Calculated properties

compound, symmetry, case, method, remark, result, experiment
SrSn, Cmcm, -, HSE06 hybrid DFT, -, atomic volume 34.9 Å³/atom, volume = 33.92 Å³/atom (diffraction)
Sc2OS, R-3m, -, GGA-PBEsol, -, density ρ 4.153 g cm⁻³; mean nearest-neighbor separation 2.328 Å; a-axis lattice constant 3.354 Å; unit-cell edge length c 16.99 Å; average O-site bond length (6 nearest neighbors) 2.248 Å, -
Sc₅Ga₃N₈, Cmmm, -, HSE06 hybrid DFT, -, calculated minimum direct band gap 1.874 eV; total energy with respect to the P2/m-ordered phase 12.87 meV/atom, -
Cd₄ZnSe₅, R3m, "substitutional nitrogen on the selenium site, at (0, 0, 0.65) on Wyckoff site 3a, growth optimized to form this defect", r²SCAN+rVV10 with HSE06 band edges, further charges may be stable, defect formation energy with E_F halfway between the VBM and CBM 2.73 eV, -
CaCu₂Si₂, I4/mmm, "(001) surface, terminated by a half layer of Ca over Si", r2SCAN meta-GGA, -, electron work function 2.80 eV, -
I23 Bi12GeO20(110) on P-4m2 AlInAs2(112) [zincblende (110)], -, -, r²SCAN+rVV10, -, work of interfacial separation 0.76 J/m²; shortest interatomic distance across the interface 1.76 Å; interface dipole potential step ΔV -1.29 eV, -
C₃₄H₂₂S₄, C2/m, -, r²SCAN+rVV10 shifted to the HSE06 gap, -, long-wavelength refractive index 2.48; electronic part of the relative permittivity (ε_el) 6.16; long-wavelength refractive-index anisotropy 1.167; optical birefringence at 589 nm 3.288; absorption threshold for vertical transitions at α = 1 μm⁻¹ 1.25 eV, -
HfTa₆Sn₆, P6/mmm, -, r2SCAN meta-GGA, -, average Bader volume of Hf 17.8 Å3; average Bader volume of Ta 17.4 Å3; average Bader volume of Sn 24.5 Å3, -